First-principles data

Compound	Method	ν (Hill average)	Polycrystalline longitudinal sound velocity [km/s]	Transverse sound velocity v_t of the polycrystalline aggregate [km/s]	Debye temperature Θ_D from the average sound velocity [K]	experiment
half-Heusler titanium nickel tin	PBEsol	0.273	5.655	3.160	408.5	Poisson's ratio 0.271 (half-Heusler, polycrystal, hot-pressed), Debye temperature 417 K (calorimetric, low-temperature specific heat)